Calculated properties

stannite copper cadmium germanium selenide / HSE06 / average volume per atom: 23 Å^3/atom
TlCdInCl6 (space group P312) / PET-MAD-S 1.6 (machine-learned potential) / average volume per atom: 31 Å^3/atom
silver aluminate (space group Pna2_1) / r2SCAN+rVV10 / average volume per atom: 13 Å^3/atom; vs observed: volume 12.73 Å³/atom (diffraction)
Al3.467Sb0.533C3 (space group R-3m), random alloy / r2SCAN (remark: The cell didn't keep the structure that is given, since its atoms moved up to 1.2 Å from their sites, so its values are those of a distorted form) / average volume per atom: 13 Å^3/atom
indium antimonide-I / HSE06 / average volume per atom: 35 Å^3/atom; vs observed: volume 33.85 Å³/atom (diffraction)
GaIn4AsN4 (space group Cm) / HSE06 / average volume per atom: 17 Å^3/atom
KPtO6I (space group P312) / MACE-MPA-0+D3(BJ) (machine-learned potential) / average volume per atom: 16 Å^3/atom
BaCoGe (space group C2/m) / r2SCAN / average volume per atom: 26 Å^3/atom
Sc2In2S (space group R-3m) / LDA / average volume per atom: 21 Å^3/atom
CeCo2Ga2 (space group I4/mmm) / r2SCAN (remark: doubtful) / average volume per atom: 16 Å^3/atom
LuxY1−xVO3 (x = 0.625) (space group Pnma), randomly mixed alloy / r2SCAN+U / average volume per atom: 11 Å^3/atom
Ni8Pt (space group I4/mmm) / r2SCAN / average volume per atom: 11 Å^3/atom
Sr3Cu2O4 (space group R-3m) / r2SCAN / average volume per atom: 15 Å^3/atom
MnPtCu2 (space group I4/mmm), spin-parallel state / r2SCAN / average volume per atom: 13 Å^3/atom
Cs3Bi2NpS6 (space group C2/m) / r2SCAN+rVV10 / average volume per atom: 30 Å^3/atom
ScHfTi6 (space group Amm2) / PBEsol / average volume per atom: 18 Å^3/atom
orthorhombic NiGe (space group Pnma), -3% biaxial strain in the (001) plane / PBEsol / average volume per atom: 13 Å^3/atom; vs observed: unstrained NiGe (Pnma): volume 13.40 Å³/atom (diffraction)
CaScAu2Pb2 (space group P-3m1) / mBEEF / average volume per atom: 24 Å^3/atom
Sr3SnH2 (space group Cmcm) / r2SCAN+rVV10 / average volume per atom: 27 Å^3/atom
Ta4Rh5Ga (space group Pmmm) / r2SCAN / average volume per atom: 15 Å^3/atom
Ni2GeSi (space group Pmc2_1) / PBEsol / average volume per atom: 12 Å^3/atom
CsRbSn2O3 (space group R-3m) / r2SCAN / average volume per atom: 25 Å^3/atom
BiSb3S3 (space group R-3m), +1% equibiaxial strain in (0001) / rVV10 / average volume per atom: 28 Å^3/atom
uranium oxyselenide (space group P4/nmm) / r2SCAN / average volume per atom: 18 Å^3/atom; vs observed: volume 17.48 Å³/atom (113 K, diffraction)